{"compound": "orthorhombic Ca3Al8", "space_group": "Immm", "method": "r2SCAN", "Al 3p orbital occupancy per atom": 2.5, "Al 3p-band center vs. EF (occupied states) [eV]": -2.79}
{"compound": "cubic barium yttrium ruthenate", "space_group": "Fm-3m", "experiment": "volume = 14.50 Å³/atom (diffraction)", "method": "r2SCAN", "volume [Å³/atom]": 15}
{"compound": "orthorhombic YCrS3", "space_group": "Pnma", "method": "r2SCAN", "electron effective mass along a [m_e]": 0.66, "electron m* (∥ c) [m_e]": 0.77, "electron effective mass along [010] [m_e]": 4.6}
{"compound": "β1-trinickel silicide", "method": "WC", "electronic DOS in a window of about ±0.4 eV centered on the Fermi energy [states/eV per atom]": 0.625}
{"compound": "Hf2Co2Pt", "space_group": "P4/mbm", "method": "r2SCAN with spin–orbit coupling", "spin magnetisation [T]": 0.23}
{"compound": "trigonal La6Ge2VS14", "space_group": "P3", "method": "r2SCAN", "heat of formation [eV atom⁻¹]": -1.9}
{"compound": "Y2Sc2Ge2N", "space_group": "I4/mmm", "method": "WC", "electronic DOS in a window of about ±0.4 eV centered on the Fermi energy [states/eV per atom]": 0.624}
{"compound": "cubic neodymium antimonide", "space_group": "Fm-3m", "method": "r2SCAN+rVV10", "elastic stiffness C11 [GPa]": 155, "elastic stiffness C12 [GPa]": 15.2, "elastic stiffness C44 [GPa]": 24.1}
{"compound": "triclinic Pr2MoB2O9", "space_group": "P-1", "system": "Mg_{Pr} defect, 2i, frac. coords. 0.13 0.42 0.31, growth conditions minimizing the defect's E_form", "method": "r2SCAN with HSE06 band edges", "formation energy in the 0 charge state with the Fermi level at the valence band maximum [eV]": 3.27, "formation energy in the -1 charge state with the Fermi level at the valence band maximum [eV]": 4.22}
{"compound": "Sr2RhTaO6", "space_group": "I4/m", "system": "O vacancy, site 8h at 0.22 0.29 0, in the growth that favours it most", "method": "r2SCAN with HSE06 band edges", "remark": "further charges may be stable", "formation energy in the +2 charge state with the Fermi level at the valence band maximum [eV]": 0.45, "formation energy in the +1 charge state with the Fermi level at the valence band maximum [eV]": 1.14, "formation energy in the 0 charge state with the Fermi level at the valence band maximum [eV]": 2.52}
{"compound": "copper (111)/Ca3PN (110) stack", "method": "r2SCAN+rVV10", "remark": "this method failed a lab check: work of separation", "W_sep [J m⁻²]": 1.09}
{"compound": "Ir2PtAl4", "space_group": "R-3m", "method": "PET-OMAD-S (machine-learned potential)", "volume [Å³/atom]": 15}
{"compound": "bcc iron", "system": "parallel spin configuration", "experiment": "Fe (Im-3m): volume = 11.70 Å³/atom (8 K, diffraction)", "method": "MS-B86bl", "volume [Å³/atom]": 11}
{"compound": "MgS", "space_group": "R3m", "experiment": "MgS (halite type, Fm-3m): refractive index = 2.272 (at 589 nm)", "method": "G0W0+BSE", "refractive index at 589 nm including excitonic effects": 2.069}
{"compound": "LiAlP2S6", "space_group": "C2/c", "system": "holes", "method": "HSE06 with spin–orbit coupling", "peak τ-scaled power factor σS²/τ at room temperature [×10¹⁰ W/(m K² s)]": 10, "peak τ-scaled power factor σS²/τ at 600 K [×10¹⁰ W/(m K² s)]": 19, "peak τ-scaled power factor σS²/τ at 900 K [×10¹⁰ W/(m K² s)]": 25}
{"compound": "rhombohedral hexabromodisilane", "space_group": "R-3", "system": "pressure: 3 GPa", "experiment": "SiBr3 (C2/m) at ambient pressure: volume = 33.76 Å³/atom (173 K, diffraction)", "method": "rVV10", "volume [Å³/atom]": 28}
{"compound": "rhombohedral MnCo4Ga3", "space_group": "R-3m", "method": "r2SCAN", "principal EFG component Vzz at the Mn site [×10²¹ V/m²]": -0.03}
{"compound": "rocksalt silver bromide", "experiment": "electronic permittivity = 4.6 (table mostly at 300 K)", "method": "r2SCAN", "Raman efficiency of the strongest peak [×10⁻⁹ per cm per sr]": 0, "Raman scattering efficiency integrated over the whole spectrum [×10⁻⁹ per cm per sr]": 0, "Tr(ε∞)/3": 5.23}
{"compound": "C2H16N2Na4O16P4Zn", "space_group": "P-1", "method": "r2SCAN+rVV10", "average QTAIM atomic volume of H [Å³]": 2.3}
{"compound": "rhombohedral La6RuRh2Pd", "space_group": "R3", "method": "r2SCAN", "CIE L*": 76, "a* value": 1, "CIELAB b*": 1, "metric chroma C*ab": 1}
{"compound": "tetragonal Mg2HgCdSe4", "space_group": "I-42m", "method": "r2SCAN+rVV10", "volume [Å³/atom]": 27}
{"compound": "tetragonal Ti4Ru5Ge", "space_group": "P4/mmm", "method": "r2SCAN", "remark": "metallic, and in good metals electrons carry most of the heat", "bulk-to-shear modulus ratio": 2.02, "longitudinal acoustic velocity [km s⁻¹]": 6.57, "S-wave velocity VS [km s⁻¹]": 3.59, "mean sound velocity vm [km s⁻¹]": 4.00, "TD [K]": 491, "amorphous limit of the lattice thermal conductivity [W/m·K]": 1.3}
{"compound": "orthorhombic Ti2N2O", "space_group": "Cmc21", "method": "PBEsol", "heat of formation [eV atom⁻¹]": -1.9}
{"compound": "hexagonal AuSb", "space_group": "P63/mmc", "method": "r2SCAN", "worst-axis ρ0λ [×10⁻¹⁶ Ω m²]": 10.2}